antifluorite potassium oxide by PBEsol -> formation energy from the elements -1.1 eV atom⁻¹ [experimental value: formation enthalpy -361.5 kJ/mol (298 K)]
Pt$_{2}$VNb (P4/mmm) by r2SCAN+rVV10 -> formation energy from the elements -0.7 eV atom⁻¹
PdY$_{7}$S$_{5}$ (Cmcm) by r²SCAN -> formation energy from the elements -1.9 eV atom⁻¹
InCeCs$_{2}$Cl$_{6}$ (Pmmn) by r2SCAN+U -> formation energy from the elements -2.2 eV atom⁻¹
SnAlNaTe$_{3}$Se (P1) by PBEsol -> formation energy from the elements -0.5 eV atom⁻¹
NiTe$_{2}$Br (R$\bar{3}$m) by r²SCAN -> formation energy from the elements -0.3 eV atom⁻¹
Pt$_{3}$Fe (P4/mmm) by WC (remark: not the ground state) -> formation energy from the elements -0.1 eV atom⁻¹ [experimental value: Pt3Fe (Pm-3m): formation enthalpy -82.78 kJ/mol (high-temperature direct synthesis calorimetry)]
AlCuPt$_{2}$ (Cmmm) by GAM -> formation energy from the elements -0.6 eV atom⁻¹
PbMgLa$_{2}$ (Fm$\bar{3}$m) by revTPSS (remark: doubtful: it includes the strain energy of another functional's geometry) -> formation energy from the elements -0.4 eV atom⁻¹
Fe$_{2}$EuAsN (Cmcm) by r²SCAN -> formation energy from the elements -0.7 eV atom⁻¹
CaLiAs (P$\bar{6}$m2) by r2SCAN+D3(BJ) -> formation energy from the elements -1.1 eV atom⁻¹
AlLaLi$_{2}$O$_{4}$ (I$\bar{4}$2m) by r²SCAN -> formation energy from the elements -3.0 eV atom⁻¹
B2AsP (P-4m2) by HSE06 -> formation energy from the elements -0.3 eV atom⁻¹
RhScMgO$_{4}$ (Imma) by r²SCAN -> formation energy from the elements -2.5 eV atom⁻¹
C$_{18}$H$_{8}$N$_{4}$O$_{2}$ (C2/m) by r2SCAN+D3(BJ) -> formation energy from the elements -0.1 eV atom⁻¹
U$_{2}$PaNa$_{2}$S$_{6}$ (C2/m) by r2SCAN+rVV10 -> formation energy from the elements -1.7 eV atom⁻¹
SnCuNi$_{2}$ (P4/mmm) by HSE06 (remark: doubtful: it includes the strain energy of another functional's geometry) -> formation energy from the elements -0.1 eV atom⁻¹
HfNi2Zn (P4/mmm) by rVV10 -> formation energy from the elements -0.4 eV atom⁻¹
Zn$_{2}$Zr$_{5}$C$_{3}$ (R$\bar{3}$m) by r²SCAN -> formation energy from the elements -0.7 eV atom⁻¹
Tl2PbSiTe4 (I-42m) by r2SCAN+rVV10 -> formation energy from the elements -0.3 eV atom⁻¹
La2O2(SO4) (C2/c) by HSE06 -> formation energy from the elements -2.8 eV atom⁻¹
CsEuBr3 (Pnma) by r2SCAN+rVV10 -> formation energy from the elements -2.2 eV atom⁻¹
SnAu$_{2}$Ca$_{2}$ (C2/c) by r²SCAN -> formation energy from the elements -0.8 eV atom⁻¹
Au$_{4}$Ge$_{4}$BiSb$_{3}$ (P3m1) by PBEsol -> formation energy from the elements 0.0 eV atom⁻¹